When Cu₂HK₃O₁₄P₄ in No. 2 is calculated with r2SCAN+U, the energy above the convex hull is 0.0 meV per atom and the ρ is 3.05 g/cm^3.
We ran r2SCAN+rVV10 on C₂₀H₁₆N₄O₄ in No. 2 and found that its energy above the convex hull is 234 meV per atom, its crystal binding energy relative to isolated atoms is 5.21 eV per atom and its ρ is 1.60 g/cm^3.
When Gd3U2O10 in Cm is calculated with r2SCAN+U, the energy above the convex hull is 9 meV per atom and the ρ is 9.45 g/cm^3.
We ran r2SCAN+rVV10 on C₆H₄Br₂S in No. 14 and found that its energy above the convex hull is 248 meV per atom, its crystal binding energy relative to isolated atoms is 4.63 eV per atom and its ρ is 2.46 g/cm^3.
We ran r2SCAN+rVV10 on C₁₂H₇FeNO₃S₃ in No. 4 and found that its energy above the convex hull is 288 meV per atom, its crystal binding energy relative to isolated atoms is 5.22 eV per atom and its ρ is 1.79 g/cm^3.
When Fr₂Sn₃Te₅ in No. 12 is calculated with r2SCAN+rVV10, the energy above the convex hull is 32 meV per atom, the ρ is 5.69 g/cm^3 and the E_form (SOC) is -0.582 eV per atom.
We ran DFT-r2SCAN on Na₃OPS₃ in No. 36 and found that its energy above the convex hull is 0.0 meV per atom, its crystal binding energy relative to isolated atoms is 3.70 eV per atom and its ρ is 2.17 g/cm^3.
We ran r2SCAN+U+rVV10 on CoFr₄O₃ in No. 2 and found that its energy above the convex hull is 0.0 meV per atom, its ρ is 7.59 g/cm^3 and its E_form (SOC) is -1.250 eV per atom.
When O₇Si₂SrTi in No. 5 is calculated with DFT-r2SCAN, the energy above the convex hull is 59 meV per atom, the crystal binding energy relative to isolated atoms is 6.42 eV per atom and the ρ is 3.86 g/cm^3.
When MgO₁₂Pu₃Tl₂ in No. 2 is calculated with r2SCAN+U, the energy above the convex hull is 200 meV per atom and the ρ is 7.24 g/cm^3.
When GePo₃Rb in No. 2 is calculated with r2SCAN+rVV10, the energy above the convex hull is 48 meV per atom, the crystal binding energy relative to isolated atoms is 2.79 eV per atom, the ρ is 6.70 g/cm^3 and the E_form (SOC) is -0.300 eV per atom.
When KSrPuBr6 in P-31c is calculated with r2SCAN+rVV10, the energy above the convex hull is 52 meV per atom, the crystal binding energy relative to isolated atoms is 3.80 eV per atom, the ρ is 4.15 g/cm^3 and the E_form (SOC) is -2.065 eV per atom.
We ran DFT-r2SCAN on Ca₃O₇Ti₂ in No. 60 and found that its energy above the convex hull is 13 meV per atom, its crystal binding energy relative to isolated atoms is 6.36 eV per atom and its ρ is 3.80 g/cm^3. In experiments on Ca3O7Ti2 (Cmc21), the density is 3.75 g/cm³ (annealed at 1200 C).
We ran r2SCAN+U on Ba₂CdO₆Pu in No. 14 and found that its energy above the convex hull is 0.0 meV per atom and its ρ is 7.63 g/cm^3.
We ran DFT-r2SCAN on BBa₃O₇P in No. 186 and found that its energy above the convex hull is 29 meV per atom, its crystal binding energy relative to isolated atoms is 6.03 eV per atom and its ρ is 4.83 g/cm^3. As measured, it has a density of 4.883 g/cm³ (hexagonal, calculated from X-ray cell).
When Br₆CaHgK₂ in No. 146 is calculated with r2SCAN+rVV10, the energy above the convex hull is 54 meV per atom, the crystal binding energy relative to isolated atoms is 2.99 eV per atom, the ρ is 4.02 g/cm^3 and the E_form (SOC) is -1.611 eV per atom.
We ran r2SCAN+U on AgF₆InNi in No. 163 and found that its energy above the convex hull is 39 meV per atom and its ρ is 5.04 g/cm^3.
When Ca2ScRuO6 in P21/c is calculated with DFT-r2SCAN, the energy above the convex hull is 0.0 meV per atom, the crystal binding energy relative to isolated atoms is 5.92 eV per atom and the ρ is 4.52 g/cm^3.
When BrCl₆Cs₂Cu in No. 139 is calculated with r2SCAN+rVV10, the energy above the convex hull is 0.0 meV per atom, the crystal binding energy relative to isolated atoms is 2.81 eV per atom and the ρ is 3.52 g/cm^3.
We ran DFT-r2SCAN on tetragonal Ba₂Cu₃O₆Y (remark: One compound that might be among its lowest competing phases, Ba14Y7Cu20O42 (from the Materials Project, space group P1, with 83 atoms in its primitive cell), went uncalculated, so the energy above the hull may be too low) and found that its energy above the convex hull is 0.0 meV per atom.
We ran r2SCAN+rVV10 on Ba2BiSbS5 in Cmc21 and found that its energy above the convex hull is 75 meV per atom, its crystal binding energy relative to isolated atoms is 4.10 eV per atom, its ρ is 5.07 g/cm^3 and its E_form (SOC) is -1.263 eV per atom.
When C₃₀H₂₈N₂NiS₄ in No. 2 is calculated with r2SCAN+rVV10, the energy above the convex hull is 166 meV per atom, the crystal binding energy relative to isolated atoms is 5.00 eV per atom and the ρ is 1.53 g/cm^3.
When BrI₃PdRb₂ in No. 38 is calculated with r2SCAN+rVV10, the energy above the convex hull is 32 meV per atom, the crystal binding energy relative to isolated atoms is 2.85 eV per atom, the ρ is 4.21 g/cm^3 and the E_form (SOC) is -1.129 eV per atom.
We ran r2SCAN+rVV10 on BaCa₂Se₄Zn in No. 63 and found that its energy above the convex hull is 35 meV per atom, its crystal binding energy relative to isolated atoms is 4.34 eV per atom and its ρ is 4.61 g/cm^3.